r²SCAN+U run on BaYCuCoO5 (P4mm), at 300 K finished: median free path (heat carriers) = 16 nm, median speed (heat carriers) = 2.8 km/s, median lifetime (heat carriers) = 6.1 ps
HSE06 run on CsDyZnTe3 (Cmcm) (remark: 4f levels left out) finished: calculated band gap = 2.1 eV; vs experiment: band gap = 2.12 eV (orthorhombic, approximate)
PBEsol run on HfO2 (Pmn21) finished: volume = 11 Å³ per atom; vs experiment: HfO2 (P21/c): volume = 11.53 Å³/atom (diffraction)
r2SCAN run on Cr2C (P-31m) (remark: With all its spins parallel, the crystal lies 104 meV per spin above this order in r2SCAN, which is far less than in the model. So its spins don't follow the model, and none of these values can be relied on) finished: mean spins with what they induce (Cr) = 1.9 μB
r²SCAN with HSE06 band edges run on CuInZrSe3 (Cmcm), Cu antisite on the Zr site (Cu_Zr), optimal growth conditions for forming the defect (remark: further charges may be stable) finished: formation energy with Fermi level in mid gap = 1.05 eV
r²SCAN shifted to the HSE06 gap run on Na2CeYS4 (P2/m) finished: onset of direct absorption at 1 per μm = 2.92 eV, calculated onset above band gap = 0.13 eV, onset of direct absorption at 10 per μm = 5.46 eV, direct absorption at 589 nm = 0.00 per μm, efficiency of an ideal solar cell 0.5 μm thick by direct absorption = 4.7 %
r2SCAN run on Cu7Ag2 (I4/mmm) finished: reflectance (450 nm) = 63 %, reflectance (550 nm) = 69 %, reflectance (633 nm) = 77 %, reflectance (650 nm) = 79 %
strained cells' levels (r²SCAN, without spin-orbit coupling) run on Sb2TeSe2 (R-3m) finished: holes' deformation potential = 5.0 eV
r2SCAN run on Mg3HfTi2N6 (C2/m) finished: bulk modulus = 209 GPa
r2SCAN run on Sr2(HF)2(HF2)2(PF6)F (P4122) finished: distance to the next valence band = 0.00 eV
r²SCAN with HSE06 band edges run on Y2ScN3 (P-3m1), Zr on the Y site (Zr_Y), optimal growth conditions for forming the defect (remark: further charges may be stable; Its formation energy is below zero at every Fermi level, so either the crystal takes up this defect in bulk, or a competing phase that would limit it isn't listed) finished: formation energy with Fermi level in mid gap = -0.84 eV
r2SCAN run on MnPt6Au (P4/mmm) finished: resistivity times mean free path along worst axis = 11.8 ×10⁻¹⁶ Ω m²
HSE06 run on Cs2CoPu3O12 (R-3m) finished: calculated band gap = 1.2 eV
PBEsol run on Ti6Ir7Al16 (Fm-3m), Au on the Ir site (Au_Ir) (site 1 of 2), site fraction 1/7 finished: density of states within about 0.4 eV of the Fermi level = 0.422 states/eV per atom
r2SCAN run on CaPdGaSn (R3m) finished: volume = 23 Å³ per atom
r²SCAN+rVV10 run on Tl2CdSnTe4(110) (I-42m), terminated by half a plane of Tl, with Te beneath finished: outer atoms move out from slab middle (Tl) = -0.38 Å
PBEsol run on Hf2Pt9Bi (P4/mmm), neutral Hf vacancy, 24-atom cell, from the pure elements finished: formation energy = 4.8 eV
r2SCAN run on ZrAuGa2 (P4/mmm) finished: resistivity times mean free path, ρλ (in the basal plane) = 17.02 10⁻¹⁶ Ω m², resistivity times mean free path, ρλ (along c) = 11.60 10⁻¹⁶ Ω m²
r2SCAN run on Mg7Rh2In2 (Immm) finished: shear modulus = 25.8 GPa, Young's modulus = 67.8 GPa, Poisson ratio = 0.31, density = 4.64 g/cm³, hydrostatic bulk modulus = 57.8 GPa, universal anisotropy index = 1.7
HSE06+D3 run on CdGa4Sb4S (R3m) finished: calculated least direct gap = 0.87 eV, calculated band gap with spin-orbit coupling = 0.63 eV, density = 5.58 g/cm³, energy above competing phases = 9 meV/atom
r2SCAN run on In8Ga (I4/mmm) finished: calculated band gap = 0.0 eV
r²SCAN+U run on CrVCl4 (C2/c) finished: energy above hull = 7 meV/atom, density = 2.93 g/cm³
r2SCAN run on NaLi3MnN3 (R-3) finished: magnetic moment = 0.1 μB per atom
r2SCAN run on TiRhZn2 (P21/m) finished: permittivity at 633 nm (ε1) = 0.55, permittivity at 633 nm (ε2) = 18